Calculated properties

r²SCAN predicts that MgZr2TiC (space group P4/mmm) has a number of electrons outside the atoms per formula unit of 0.02. HSE gives the (11-20) surface of TiPo (space group P63/mmc) (5.6 Å film) an electronic DOS in a window of about ±0.4 eV centered on the Fermi energy of 0.471 states/eV per atom. r2SCAN+U predicts that the (100) facet of AgFe(SeO3)2 (space group Pna2_1) (top layer O, then O, Se, O and Ag, from the bulk band edges) has a surface EA of 6.9 eV. HSE predicts that ScAgTe2 (space group P-421m) has a theoretical band gap of 1.0 eV. optPBE-vdW predicts that HgAl2SeTe3 (space group P1) has a theoretical band gap of 1.1 eV. HSE predicts that Dy2Al2TeSe5 (space group Amm2) (remark: 4f levels left out) has a theoretical direct band gap of 1.07 eV. GGA-PBEsol predicts that In2TeS (space group Pmn21) has an isotropic aggregate VS of 1.725 km s⁻¹ and an elastic Debye temperature θD of 189.2 K. BLYP predicts that selenium substituting for nitrogen (Se_N) in Hf5BN4 (space group I4/m) (1-in-12 replacement) has an electronic DOS in a window of about ±0.4 eV centered on the Fermi energy of 0.271 states/eV per atom. r2SCAN+rVV10 gives RbNa2CuS2 (space group I4/mmm) a S-site Vzz of 3.59 ×10²¹ V/m², a S quadrupolar asymmetry parameter ηQ of 0.00, an absolute value of eQV_zz/h at the sulfur nucleus of 6.03 MHz and a highest NQR transition frequency for S of 3.02 MHz. r²SCAN gives the (010) facet of YTa6C3S6 (space group C2/m) (top layer Ta2CS2, then YTa2CS2) an average surface stress (fxx + fyy)/2 (positive in tension) of 2.3 N/m. GGA-PBEsol predicts that aluminum substituting for gallium (Al_Ga) (site 2 of 3) in Sr2Au3Ga4Sb (space group C222) (1-in-12 replacement) has a unit-cell parameter c of 10.98 angstrom, an average bond length at the dopant site (4 nearest neighbors) of 2.581 angstrom and a volume change per atom of -0.192 %. r²SCAN gives C30H16N9 (space group P-1) (remark: doubtful: it includes the strain energy of another functional's geometry) a ΔEf of 0.1 eV per atom. GGA-PBEsol predicts that the (110) facet of TaNb2Mo3 (space group P4/mmm) (6.8-Å-thick slab) has a surface energy per unit area of 3.0 J m-2. r2SCAN with spin–orbit coupling predicts that electrons in Ag2HgSI2 (space group Cmc21) has a (PF/τ)_max (300 K) of 2.1 ×10¹⁰ W/(m K² s), a (PF/τ)_max (600 K) of 5.7 ×10¹⁰ W/(m K² s) and a (PF/τ)_max (900 K) of 9.9 ×10¹⁰ W/(m K² s). HSE predicts that a cadmium-on-arsenic antisite defect (Cd_As) in CaAl2Si2-type BaCd2As2 (remark: further charges may be stable) has a (+3/+2) triple donor level above the valence band of 0.10 eV, a (+3/+2) triple donor level below the conduction band of 0.88 eV, a (+2/+1) double donor level above the valence band of 0.33 eV, a (+2/+1) double donor level below the conduction band of 0.65 eV, a (+1/0) donor level above the valence band of 0.52 eV and a (+1/0) donor level below the conduction band of 0.46 eV. HSE gives PbLaAuSeTe2 (space group Cmcm) (on the lattice of PbLaAgSeTe2) a lowest Γ-point phonon frequency excluding acoustic modes (imaginary reported as negative) of -40.06 cm^-1. r²SCAN predicts that a self-localized hole in CuZn2AlS4 (space group I-42m) (remark: no self-trapped carrier was found) has a self-trapping energy of 0.00 eV. r²SCAN predicts that La6RuPt2 (space group P2_1/c) has an occupation n_5d per La atom of 2.1, a centre of gravity of the occupied La 5d states with respect to the Fermi energy of -1.77 eV, an occupation n_4f per La atom of 0.2, a centre of gravity of the occupied La 4f states with respect to the Fermi energy of -2.01 eV, an occupation n_4d per Ru atom of 7.4 and a centre of gravity of the occupied Ru 4d states with respect to the Fermi energy of -2.28 eV. HSE gives BaZnO2 (space group P3_121) an a-axis lattice constant of 5.894 angstrom, a unit-cell parameter c of 6.734 angstrom, a mass density of 5.770 g/cc, an average nearest-neighbour interatomic distance of 2.113 angstrom, a shortest Zn–neighbor distance in the first coordination shell of 1.935 angstrom and a distance from zinc to the furthest atom in its first coordination sphere of 2.031 angstrom. Measurements on it find a = 5.927, c = 6.707 Å (diffraction). r2SCAN with HSE06 band edges gives ZrO2 covered by crystalline NbZrN2 (remark: a learned potential made the glass; doubtful) a p-type barrier height of 4.20 eV. r²SCAN predicts that MgInAlS4 (space group I-4) (at 600 K) has an a-axis lattice thermal conductivity of a single 100 nm grain of 2.0 W/(m K), a single-grain lattice thermal conductivity κl (b axis, 100 nm grain) of 2.0 W/(m K) and a lattice thermal conductivity along the c axis within a single 100 nm grain of 2.6 W/(m K). PET-OMAD-S (machine-learned potential) predicts that CdHgSeS (space group R-3m) (periodic 4/4 multilayer) has a cell volume per atom of 21 Å³/atom. r²SCAN gives TiNbVBi (space group I4/mmm) (ε_biax = -1% in the (100) plane) a unit-cell parameter c of 11.85 angstrom, a mass density of 9.268 g/cc, an average nearest-neighbour interatomic distance of 2.774 angstrom, a shortest Bi–neighbor distance in the first coordination shell of 2.921 angstrom, a distance from bismuth to the furthest atom in its first coordination sphere of 2.968 angstrom and a lattice strain perpendicular to the (100) planes of 0.788 %. HSE gives Sr3Ga2(SeO3)6 (space group R-3c) a theoretical band gap of 5.4 eV.